Simulation summary

| Compound | Symmetry | System | Functional | Result | experimental value |
|---|---|---|---|---|---|
| hexagonal close-packed Y | - | - | DFT-r2SCAN | lowest optical phonon at the zone centre (negative if imaginary) 84.51 cm⁻¹; resistivity from phonons at 300 K (in the basal plane) 90.27 μΩ cm; resistivity from phonons at 300 K (along c) 37.15 μΩ cm; electron-phonon coupling constant λ 0.721; electrons' mean free path at 300 K 1.948 nm | resistivity 72 μΩ cm (hexagonal, in the basal plane), resistivity 35 μΩ cm (α, hcp, along c, 298 K), electron–phonon coupling constant 0.3 (α) |
| Mo2RuCu | P4mm | - | DFT-PBEsol | lowest optical phonon at the zone centre (negative if imaginary) 93.47 cm⁻¹ | - |
| cubic perovskite KMgCl3 | - | - | DFT-PBEsol | lowest optical phonon at the zone centre (negative if imaginary) 54.91 cm⁻¹ | - |
| hcp Cd | - | pressure: 3 GPa | PET-OMat-S (machine-learned potential) | lowest optical phonon at the zone centre (negative if imaginary) 68.90 cm⁻¹ | - |
| ordered In0.5Sc0.5N | #115 | - | DFT-PBEsol | lowest optical phonon at the zone centre (negative if imaginary) 159.6 cm⁻¹; mean electronic relative permittivity 6.874; long-wavelength refractive index (mean over directions) 2.622 | - |
| RuIrO4 | #65 | - | DFT-PBEsol | lowest optical phonon at the zone centre (negative if imaginary) 187.4 cm⁻¹ | - |
| Ti2RuAl | #156 | - | DFT-PBEsol | lowest optical phonon at the zone centre (negative if imaginary) 97.53 cm⁻¹ | - |
| SrZnOTe | Cmcm | - | MACE-MPA-0 (machine-learned potential) | lowest optical phonon at the zone centre (negative if imaginary) -250.3 cm⁻¹ | - |
| ordered PbS0.5Se0.5 | #156 | - | DFT-PBEsol | lowest optical phonon at the zone centre (negative if imaginary) 32.79 cm⁻¹ | - |
| CdCl2-type CoCl2 | #166 | +1.6% axial strain in the [11-20] direction | vdW-DF-C09 | lowest optical phonon at the zone centre (negative if imaginary) 164.4 cm⁻¹ | - |
| BaTiF6 | #166 | - | DFT-PBEsol | lowest optical phonon at the zone centre (negative if imaginary) -25.42 cm⁻¹ | - |
| 2H-SiC | - | (0001) biaxial strain, ε = +1.5% | DFT-PBEsol | lowest optical phonon at the zone centre (negative if imaginary) 254.0 cm⁻¹; mean electronic relative permittivity 7.167; long-wavelength refractive index (mean over directions) 2.677; birefringence (extraordinary less ordinary index) 0.047 | unstrained SiC (2H, P63mc): refractive index 2.6686 (at 500 nm); unstrained SiC (P63mc): electronic permittivity 6.84 (along c, long-wavelength limit of Cauchy fit to measured indices); unstrained SiC (phase not stated): size of the birefringence 0.043 (visible) |
| TiSiC2 | #156 | - | DFT (LDA) | lowest optical phonon at the zone centre (negative if imaginary) 206.1 cm⁻¹ | - |
| NbSiC2 | #186 | - | PET-OMat-S (machine-learned potential) | lowest optical phonon at the zone centre (negative if imaginary) 65.15 cm⁻¹ | - |
| TiGa2 | #191 | - | DFT-PBEsol | lowest optical phonon at the zone centre (negative if imaginary) 67.99 cm⁻¹ | - |
| Na3OI | Pm-3m | -2.4% biaxial strain in the (001) plane | DFT-PBE | lowest optical phonon at the zone centre (negative if imaginary) 97.87 cm⁻¹; mean electronic relative permittivity 3.675; long-wavelength refractive index (mean over directions) 1.917; birefringence (extraordinary less ordinary index) 0.013 | - |
| MgZn2O3 | #139 | -1.5% axial strain in the [001] direction | DFT-PBEsol | lowest optical phonon at the zone centre (negative if imaginary) 126.2 cm⁻¹; mean lattice thermal conductivity at 300 K 11.82 W/(m K); lattice thermal conductivity across the c axis at 300 K 12.47 W/(m K); mean lattice thermal conductivity at 300 K with a single isotope of each element 11.97 W/(m K) | - |
| ordered Cd0.5Hg0.5Te | #115 | - | PET-OMAD-S (machine-learned potential) | lowest optical phonon at the zone centre (negative if imaginary) 16.91 cm⁻¹ | - |
| stishovite (SiO2) | P42/mnm | at 2.5 GPa | DFT-PBEsol | lowest optical phonon at the zone centre (negative if imaginary) 213.4 cm⁻¹; mean lattice thermal conductivity at 300 K 90.22 W/(m K); lattice thermal conductivity across the c axis at 300 K 71.29 W/(m K); lattice thermal conductivity along the c axis at 300 K 128.1 W/(m K); mean lattice thermal conductivity at 300 K with a single isotope of each element 92.37 W/(m K) | SiO2 (P42/mnm) at ambient pressure: thermal conductivity 80 W/(m K) (single crystal, 295 K, time-domain thermoreflectance) |
| YMgGe | P63/mmc | - | PET-OMat-S (machine-learned potential) | lowest optical phonon at the zone centre (negative if imaginary) 55.29 cm⁻¹ | - |
| Cd2HgSeTe2 | #119 | - | DFT-PBEsol | lowest optical phonon at the zone centre (negative if imaginary) 23.30 cm⁻¹ | - |
| TaMoN2 | #25 | - | DFT-PBEsol | lowest optical phonon at the zone centre (negative if imaginary) 175.7 cm⁻¹; electron-phonon coupling constant λ 0.498; electrons' mean free path at 300 K 6.245 nm | - |
| antifluorite Na2Te | - | - | DFT-PBEsol | lowest optical phonon at the zone centre (negative if imaginary) 137.5 cm⁻¹; mean lattice thermal conductivity at 300 K 3.376 W/(m K); mean lattice thermal conductivity at 300 K with a single isotope of each element 3.406 W/(m K) | - |
| KNbH3 | Pm-3m | +2% biaxial strain in the (111) plane | DFT-r2SCAN | lowest optical phonon at the zone centre (negative if imaginary) 171.4 cm⁻¹ | - |